{"formula": "monoclinic HfO4Te", "sg": "P2_1/c, monoclinic", "xc": "HSE06", "calculated smallest valence-to-conduction band separation at the same k-point [eV]": 5.09}
{"formula": "rhombohedral LaN3W", "sg": "R3c, rhombohedral", "expt.": "smallest direct gap 2.2 eV (powder), band gap 1.2 eV (powder)", "xc": "HSE06", "calculated smallest valence-to-conduction band separation at the same k-point [eV]": 2.27, "bandgap calculated with spin–orbit coupling (SOC) [eV]": 1.94}
{"formula": "RbPb2Ta3O10", "sg": "Amm2", "xc": "r2SCAN", "calculated smallest valence-to-conduction band separation at the same k-point [eV]": 3.56}
{"formula": "Tl2AgCrF6", "sg": "Fm-3m", "xc": "PBE", "calculated smallest valence-to-conduction band separation at the same k-point [eV]": 1.26}
{"formula": "CsCdF3", "sg": "P63/mmc", "xc": "HSE06", "calculated smallest valence-to-conduction band separation at the same k-point [eV]": 6.17}
{"formula": "orthorhombic Br2Sr", "sg": "Pnma, orthorhombic", "xc": "HSE06", "calculated smallest valence-to-conduction band separation at the same k-point [eV]": 5.62}
{"formula": "monoclinic Li2NiO4Sn", "sg": "P2/m, monoclinic", "xc": "r2SCAN+U", "calculated smallest valence-to-conduction band separation at the same k-point [eV]": 2.81}
{"formula": "orthorhombic O4TcZn2", "sg": "Imma, orthorhombic", "xc": "r2SCANh", "calculated smallest valence-to-conduction band separation at the same k-point [eV]": 2.63, "ρ_calc [g/cm^3]": 6.27}